First-principles data

Cs₃Na₂HgF₉ (space group No. 164); r2SCAN; energy of formation: -2.37 eV per atom
Sr₄Rh (space group No. 65); r2SCAN+rVV10; states at the Fermi level per eV per atom of its element (Sr 4d): 0.57; states at the Fermi level per eV per atom of its element (Rh 4d): 0.13
C₁₄H₁₆N₂O₆ (space group No. 2); SCAN+rVV10; volume: 8.2 Å³ per atom [measured: volume 9.51 Å³/atom (298 K, diffraction)]
LaBiSe3 (space group P21/m); r2SCAN+rVV10; mean electron mass: 0.55 electron masses
Sr₅Ca₂ (space group No. 15); r2SCAN; log moment slope with log volume: -0.71; hydrostatic bulk modulus: 13.3 GPa
BaNb₃O₇N (space group No. 8); r2SCAN; volume: 15.1 Å³ per atom
interface of Pb₀.₅Sr₀.₅ZrO₃ with Sr₀.₅Ca₀.₅Zr₀.₇₅Sn₀.₂₅O₃, strained to Sr₀.₅Ca₀.₅Zr₀.₇₅Sn₀.₂₅O₃ (001); a dielectric-dependent hybrid with spin–orbit coupling (remark: this method failed a lab check: barrier for electrons); electron barrier from the first layer into the second: 0.808 eV
B1 cesium iodide, CB electrons; HSE06 with spin–orbit coupling; Seebeck coefficient at 600 K (doping 1e+18 per cm³): -450 μV/K; Seebeck coefficient at 600 K (doping 1e+19 per cm³): -257 μV/K; Seebeck coefficient at 600 K (doping 1e+20 per cm³): -104 μV/K
KDyMo2O8 (space group Pbcn); r2SCAN; bulk modulus: 36 GPa
C₃H₇BaN₃O₃S₃ (space group No. 14); r2SCAN+rVV10; energy above hull: 86 meV/atom; cohesive energy: 4.43 eV/atom; density: 2.49 g/cm³
In2O(TeO3)2 (space group C2/c); r2SCAN; nearest neighbours (Te–O): 1.87 Å; nearest neighbours (In–O): 2.13 Å
interface between CoW and hafnium oxide; r2SCAN with HSE06 band edges (remark: a learned potential made the glass; doubtful); hole barrier: 3.637 eV